DFT results

When a missing Ba atom in orthorhombic BaF<sub>2</sub> (Pnma) (in the growth regime where the defect forms most readily) is calculated with r2SCAN with HSE06 band edges, the formation energy for E<sub>F</sub> in the middle of the band gap is -2.63 eV.
We ran r2SCAN+rVV10 with HSE06 band edges on Co on Te's site in BaTeS3 (Pnma) and found that its number of unpaired electrons in the +3 charge state is 0.00, its number of unpaired electrons in the +2 charge state is 1, its number of unpaired electrons in the 0 charge state is 1 and its number of unpaired electrons in the -2 charge state is 3.
When Hg<sub>5</sub>Se<sub>4</sub>Te (R3m) is calculated with DFT-r2SCAN, the unit cell dimension a is 4.428 Å, the c is 54.25 Å, the calculated density is 7.822 g cm⁻³ and the mean nearest-neighbour distance is 2.689 Å.
We ran DFT-r2SCAN on Pt<sub>4</sub>MgCa<sub>2</sub>Si<sub>3</sub> (P-4m2) and found that its shear modulus G is 23.4 GPa, its Young's modulus is 66.0 GPa, its Poisson's coefficient ν is 0.41, its calculated density is 8.97 g cm⁻³, its K is 122 GPa and its universal anisotropy is 5.9.
We ran r2SCAN+rVV10 with HSE06 band edges on the GaSb(100) [F-43m]/CuI(100) [F-43m] heterojunction, lattice match 2 (remark: not checked against measurements) and found that its VBO (GaSb relative to CuI) is 0.48 eV and its CBO (GaSb relative to CuI) is -1.46 eV.
When LuLaO3 (perovskite, Pnma) is measured, the optical gap is 5.6 eV. When LuLaO<sub>3</sub> (Pmn2<sub>1</sub>) is calculated with DFT-HSE06, the calculated bandgap energy is 3.93 eV.
We ran DFT-PBEsol on PdTiGe (Pnma) and found that its optical reflectivity at a wavelength of 589 nm is 55.15 %, its n at 589 nm is 3.291, its 589 nm extinction coefficient is 3.308, its n at 193 nm is 1.523 and its 193 nm extinction coefficient is 1.984.
In the lab, Ti2CuSb3 (P-4m2) shows a volume of 22.18 Å³/atom (diffraction). When Ti<sub>2</sub>CuSb<sub>3</sub> (P-4m2) is calculated with DFT-PBEsol, the cell volume per atom is 19.1 A^3/atom.
Measurements on unstrained AgAlS2 (chalcopyrite, I-42d) find a refractive index of 2.3. We ran DFT-r2SCAN on AgAlS2 (P3m1) (-3% biaxial strain in the (0001) plane) and found that its lowest ω<sub>opt</sub>(Γ) (< 0 if imaginary) is 33.66 1/cm, its mean clamped-ion dielectric constant is 7.026, its isotropically averaged refractive index n(λ → ∞) is 2.651 and its signed birefringence (n<sub>ε</sub> − n<sub>ω</sub>) is 0.249.
We ran r2SCAN+rVV10 with HSE06 band edges on Sn on the Cd site in chalcopyrite SnCdP<sub>2</sub> (I-42d) (in the growth regime where the defect forms most readily) (remark: further charges may be stable) and found that its ΔE<sub>f</sub>(q = +2) with the Fermi energy at the VBM is -0.72 eV.
When MnFe3Sn2(PO4)6 (R3) is calculated with r2SCAN+U, the Mn-site V<sub>zz</sub> is 6.20 ×10²¹ V/m², the manganese electric field gradient (EFG) asymmetry parameter is 0.00, the magnitude of the Mn quadrupole coupling constant is 49.5 MHz and the highest Mn NQR frequency is 14.9 MHz.
When Zn<sub>2</sub>MgSr (R3m) is calculated with DFT-PBEsol, the lowest ω<sub>opt</sub>(Γ) (< 0 if imaginary) is 81.50 1/cm, the phonon resistivity ρ<sub>ph</sub> perpendicular to c at T = 300 K is 14.48 μΩ·cm, the ρ<sub>ph</sub>(300 K) along c is 32.31 μΩ·cm, the electron-phonon coupling constant λ is 0.436 and the conduction-electron mean free path at 300 K is 8.243 nm.